1. strontium gallium germanide Sr4Ga8Ge15 in R3, no. 146, temperature: 300: Boltzmann equation in r2SCAN+rVV10 mean lattice thermal conductivity at 300 K by the Boltzmann equation in r2SCAN 0.51 W/(m K), lattice thermal conductivity in its worst direction at 300 K by the Boltzmann equation in r2SCAN 0.49 W/(m K), ratio of the best direction's lattice thermal conductivity to the worst's at 300 K by the Boltzmann equation in r2SCAN 1.11, mean width of the phonons, as a share of their frequency, in r2SCAN with dispersion forces at 300 K 5.0 %, share of the lattice thermal conductivity that is tunnelling between modes in r2SCAN with dispersion forces at 300 K 54 % [measured: Sr4Ga8Ge15 (type I clathrate, Pm-3n): thermal conductivity = 0.9 W/(m K) (298 K)]
2. half-Heusler ZrNiGe in F-43m, temperature: 300, grain: 20: Boltzmann equation in r2SCAN+rVV10 mean lattice thermal conductivity at 300 K by the Boltzmann equation in r2SCAN 21.38 W/(m K), lattice thermal conductivity in its worst direction at 300 K by the Boltzmann equation in r2SCAN 21.38 W/(m K), ratio of the best direction's lattice thermal conductivity to the worst's at 300 K by the Boltzmann equation in r2SCAN 1.00, mean width of the phonons, as a share of their frequency, at 300 K by the Boltzmann equation in r2SCAN 0.44 %, share of the lattice thermal conductivity that is tunnelling between modes at 300 K by the Boltzmann equation in r2SCAN 0.37 %, mean lattice thermal conductivity in r2SCAN with dispersion forces at 300 K in grains of 20 nm 7.1 W/(m K)
3. S6Se4W5 in R3m, no. 160, temperature: 300: Boltzmann equation in r2SCAN+D4 mean lattice thermal conductivity at 300 K by the Boltzmann equation in r2SCAN 90.11 W/(m K), mean width of the phonons, as a share of their frequency, in r2SCAN with dispersion forces at 300 K 0.2 %, share of the lattice thermal conductivity that is tunnelling between modes at 300 K by the Boltzmann equation in r2SCAN 0.00 %
4. zinc bismuth antimonide Zn8Bi3Sb13 in P1, no. 1, temperature: 300: Boltzmann equation in r2SCAN+rVV10 mean lattice thermal conductivity at 300 K by the Boltzmann equation in r2SCAN 4.34 W/(m K), lattice thermal conductivity in its worst direction at 300 K by the Boltzmann equation in r2SCAN 3.64 W/(m K), ratio of the best direction's lattice thermal conductivity to the worst's at 300 K by the Boltzmann equation in r2SCAN 1.31, mean width of the phonons, as a share of their frequency, at 300 K by the Boltzmann equation in r2SCAN 1.11 %, share of the lattice thermal conductivity that is tunnelling between modes at 300 K by the Boltzmann equation in r2SCAN 1.69 %
5. AlN in F-43m, temperature: 300: Boltzmann equation in r2SCAN mean lattice thermal conductivity at 300 K by the Boltzmann equation in r2SCAN 312.84 W/(m K), lattice thermal conductivity in r2SCAN at 300 K in the worst direction 312.8 W/(m K), ratio of the best direction's lattice thermal conductivity to the worst's at 300 K by the Boltzmann equation in r2SCAN 1.00, mean width of the phonons, as a share of their frequency, at 300 K by the Boltzmann equation in r2SCAN 0.20 %, share of the lattice thermal conductivity that is tunnelling between modes at 300 K by the Boltzmann equation in r2SCAN 1.00 % [measured: AlN (P63mc): thermal conductivity = 285 W/(m K) (295 K)]
6. RbBeP in P63/mmc, temperature: 300: Boltzmann equation in r2SCAN+rVV10 mean lattice thermal conductivity at 300 K by the Boltzmann equation in r2SCAN 12.92 W/(m K), lattice thermal conductivity in r2SCAN with dispersion forces at 300 K in the worst direction 5.19 W/(m K), ratio of the lattice thermal conductivity in r2SCAN with dispersion forces at 300 K in the best direction to that in the worst 3.2, mean width of the phonons, as a share of their frequency, in r2SCAN with dispersion forces at 300 K 2.2 %, share of the lattice thermal conductivity that is tunnelling between modes at 300 K by the Boltzmann equation in r2SCAN 0.00 %
7. GaInSeTe in R3m, no. 160, temperature: 300: Boltzmann equation in r2SCAN+rVV10 mean lattice thermal conductivity at 300 K by the Boltzmann equation in r2SCAN 8.22 W/(m K), lattice thermal conductivity in its worst direction at 300 K by the Boltzmann equation in r2SCAN 1.46 W/(m K), ratio of the best direction's lattice thermal conductivity to the worst's at 300 K by the Boltzmann equation in r2SCAN 7.97, mean width of the phonons, as a share of their frequency, at 300 K by the Boltzmann equation in r2SCAN 0.84 %, share of the lattice thermal conductivity that is tunnelling between modes at 300 K by the Boltzmann equation in r2SCAN 0.33 %